First-principles data

We ran r2SCAN+rVV10 on hexagonal CeHTe (space group P63/mmc) and found that its volume is 21.8 Å³/atom.
We ran PBEsol on B2AlNP2 (space group Imm2) and found that its volume is 11.5 Å³/atom.
We ran r2SCAN+U on tetragonal Li2MnBr4 (space group I-4) and found that its volume is 28.5 Å³/atom.
When orthorhombic Re3Be2Si4 (space group Fddd) is calculated with PBE, the volume is 12.3 Å³/atom.
We ran GFN1-xTB (tight binding) on graphite (C) (space group P63/mmc) (at 4 GPa) and found that its volume is 7.8 Å³/atom. Experimentally, C (P63/mmc) at ambient pressure has a volume of 8.82 Å³/atom (diffraction).
When AgAl3 (space group I4/mmm) is calculated with EAM (force field), the volume is 16.7 Å³/atom.
When AlB2-type YB2 (space group P6/mmm) (at 4 GPa) is calculated with PBEsol, the volume is 11.6 Å³/atom. When YB2 (P6/mmm) at ambient pressure is measured, the volume is 12.12 Å³/atom (diffraction).
When tetragonal NaCa3Pd4N4 (space group P4/mmm) is calculated with r2SCAN+rVV10, the volume is 16.0 Å³/atom.
We ran r2SCAN+rVV10 on tetragonal CsAgBr3 (space group I4/mmm) and found that its volume is 31.1 Å³/atom.
When ScCrC2 (space group Pmmn) is calculated with PBE, the volume is 10.3 Å³/atom.
We ran PBE on scheelite-type CaWO4 and found that its volume is 13.5 Å³/atom. Experimentally, it has a volume of 13.03 Å³/atom (diffraction).
We ran r2SCAN on trigonal TiReTc (space group P3m1) and found that its volume is 14.7 Å³/atom.